formula; space group; case; method; work function Φ [eV]; measured
Sc7Ge2Te2(011) slab; Imm2; outermost layer Sc, subsurface Sc and Te; r²SCAN; 3.07; -
Zr8N5; P-4m2; (001) surface, ending in Zr over N; r²SCAN; 3.08; -
SrMg9Al2(101) slab; I4_1/amd; outermost layer Sr, subsurface 2 Mg; r²SCAN; 3.20; -
D019 WIr3(10-11) slab; -; outermost layer 2 Ir, subsurface WIr; r²SCAN; 4.89; -
Nb2In5(100) slab; P4/mbm; slab thickness = 15.0 Å; OFR2; 4.08; -
Sc4CSb2(101) slab; I4/mmm; outermost layer Sb, subsurface Sc; r²SCAN; 4.04; -
Cr5Se8(11-1) slab; C2/m; -; r²SCAN; 5.44; -
thorium monoselenide; -; thin film exposing the (110) face, ~10 Å thick, outermost Th replaced by Y; GGA-PBEsol; 2.40; -
Hf2S3; -; thin film exposing the (010) face, ≈11-Å-thick layer; HSE; 3.88; -
ordered Hf0.5Ti0.5WC2(01-12) slab; P-3m1; -; r²SCAN; 4.66; -
PrAl2Si2(10-12) slab; P-3m1; -; r2SCAN+rVV10; 4.23; -
YAu2Ga2(100) slab; I4/mmm; slab thickness = 4.0 Å; HSE; 4.44; -
Cu6Ge(0001) slab; R-3m; outermost layer Ge, subsurface Cu; r²SCAN; 4.92; -
La2PtCu(001) slab; Pmc2_1; outermost layer La, subsurface Cu; r²SCAN; 2.31; -
ordered In0.8Ga0.2Te0.8Se0.2(100) slab; Imm2; slab thickness = 8.5 Å; HSE; 4.49; -
SrCu4As2(10-14) slab; R-3m; -; GGA-PBEsol; 3.86; -
HfTi2C3(103) slab; Immm; -; r²SCAN; 4.39; -
BaSr2Ga4; Immm; (001) surface, ending in Sr over Ga; r²SCAN; 2.50; -
IrSi; P213; (110) surface; r²SCAN; 4.98; IrSi (Pnma): work function 5.08 eV (photoemission in UHV)
WMo2AlN4(11-20) slab; P3m1; slab thickness = 4.4 Å; r²SCAN; 3.76; -
ErZn12(110) slab; I4/mmm; outermost layer 2 Zn, subsurface 2 Zn and 2 Zn; r²SCAN; 4.64; -
ScSn(010) slab; Cmcm; -; r²SCAN; 3.32; -
Mn2Fe2Co; R-3m; (11-20) surface; r²SCAN; 4.49; -
BaCu2Al(010) slab; Pmmn; slab thickness = 13.9 Å; r2SCAN+D4; 3.36; -
SrZnBiSb(100) slab; I4/mmm; slab thickness = 6.7 Å; r²SCAN; 3.96; -
La2Ni2S(0001) slab; R-3m; -; r²SCAN; 4.32; -
TbCu4Ag; F-43m; (111) surface, ending in Tb over Cu; r²SCAN; 3.03; -
Mg5Zn(10-10) slab; R32; slab thickness = 6.2 Å; HSE; 3.42; -
TiTa4Mo5(110) slab; P4/mmm; slab thickness = 4.5 Å; HISS; 4.71; -
Sr3Zn2In4(010) slab; C2/m; outermost layer Sr3Zn2In4, subsurface Sr3Zn2In4; r²SCAN; 3.57; -
distrontium nitride(10-110) slab; R-3m; outermost layer Sr, subsurface N; r2SCAN+rVV10; 2.64; -
V8Mo; I4/mmm; (100) surface, 4.5 Å film; GGA-PBEsol; 3.85; -